* SrCa2Zn3 [P4/mmm]: optB88-vdW (remark: doubtful: it includes the strain energy of another functional's geometry) energy of formation -0.31 eV/atom
* C₁₀H₈N₆Se₂Zn [Cmce], vacant H site (VH), Wyckoff position 16g (0.11, 0.18, 0.06), in equilibrium with the host's decomposition products: r2SCAN+rVV10 with HSE06 band edges formation energy with Fermi level at valence band top (charge +1) 0.31 eV, formation energy with Fermi level at valence band top (charge 0) 1.16 eV, formation energy with Fermi level at valence band top (charge -1) 2.97 eV
* MoYN₂ [Pnma]: r²SCAN interband ε2 (3 eV) 14, interband ε2 (5 eV) 8.0
* non-crystalline Si₀.₇₄B₀.₂₁Zr₀.₀₅O₁.₉: r2SCAN+rVV10 (remark: a learned potential made the glass; the cells have voids) harmonic heat capacity (100 K) 0.267 J/(g K), harmonic heat capacity (150 K) 0.411 J/(g K), harmonic heat capacity (200 K) 0.533 J/(g K), harmonic heat capacity (250 K) 0.637 J/(g K), harmonic heat capacity (300 K) 0.726 J/(g K), harmonic heat capacity (400 K) 0.864 J/(g K)
* LaCsTe₂ [R3m], uniaxially strained by +2.4% along [11-20], zero transverse strain: SCAN computed smallest direct gap 2.515 eV
* Mn₂CaSb₂ [P-3m1]: r2SCAN+rVV10 (remark: without LO-TO splitting) top optical phonon 211 cm-1
* thallium bismuth selenide [R-3m], at 300 kelvin: r2SCAN+rVV10 cubic forces at classical thermal displacements percent of harmonic 24, four phonon percent of heat carrying phonons scattering 14, tunnelling percent of conductivity 13
* SnGa₆Sr₁₂ [Im-3]: r²SCAN electrons outside the atoms per formula unit 1.47
* CuSrO₂ [Cmmm]: GGA-PBEsol (remark: without LO-TO splitting) top optical phonon 529 cm-1; vs experiment: CuSrO2 (Cmcm): highest zone-centre phonon = 580 cm⁻¹ (single crystal, polarized far-infrared reflectivity fit)
* LaAgF4 [P4/mmm]: r2SCAN+D3(BJ)-ATM static permittivity 9.3
* PtU [Cmcm]: PBEsol+SOC (remark: doubtful: differences from other cells or methods may come from unequal k-meshes, smearings or other settings) largest orbital moment on one atom, in size 0.352 μB
* Cu₄PdU [F-43m]: r²SCAN states at the Fermi level 0.58 per eV per atom
* Sn₂BaO₃ [C2]: r²SCAN powder d 4.59 pm/V, largest d with pump and harmonic polarised alike 7.70 pm/V, Miller ratio 0.073 pm/V
* Cs3Ge2BO7 [C2/c]: HSE computed least direct gap 5.60 eV, computed band gap with spin-orbit coupling 5.57 eV
* Ca2NiIrO6 [P21/c]: r2SCAN+U shifted to the HSE06 gap refractive index at long wavelengths 2.61, electronic permittivity 6.80, refractive index at 589 nm 3.47, birefringence at long wavelengths 0.097, birefringence at 589 nm 0.564, onset of direct absorption at 1 per μm 1.92 eV
* Pd₄La₃P₄ [Immm]: r²SCAN mean Bader basin volume (La) 20.9 Å³, mean Bader basin volume (Pd) 18.9 Å³, mean Bader basin volume (P) 19.3 Å³
* Cs2TiCl6 [Fm-3m]: r2SCAN+rVV10 shear modulus 8 GPa, Young's modulus 21 GPa
* IrNiLa [P-6m2]: r²SCAN mean Bader charge (La) 1.59 e, mean Bader charge (Ni) -0.35 e, mean Bader charge (Ir) -1.24 e
* AgPtMgSr [R3m]: r²SCAN absorption of a small sphere in water (400 to 700 nm) 28 μm²/μm³, absorption of a small sphere in water (700 to 1350 nm) 6.5 μm²/μm³
* Nb2Ir2GaSb [I-42d], at 300 K: r²SCAN cubic forces at classical thermal displacements percent of harmonic 12, four phonon percent of heat carrying phonons scattering 4, tunnelling percent of conductivity 2
* RhLuPo [F-43m]: r²SCAN plasma frequency 1.02 eV, rms Fermi velocity 4.49 ×10⁵ m/s, resistivity times mean free path 225 ×10⁻¹⁶ Ω m²
* InZnAu₄Mg₂ [R-3m]: r²SCAN shear modulus 19.4 GPa, Young's modulus 54.8 GPa, Poisson ratio 0.41, density 12 g/cm³, hydrostatic bulk modulus 102 GPa, universal anisotropy index 13
* Ir₄Ru₄Pr₃CsSi₈ [P4/mmm]: r²SCAN density 8.42 g/cm³, energy above competing phases 74 meV/atom, states at Fermi level 0.39 per eV per atom
* L12 AgPd₃: MVS density of states within about 0.2 eV of the Fermi level 1.010 states/eV per atom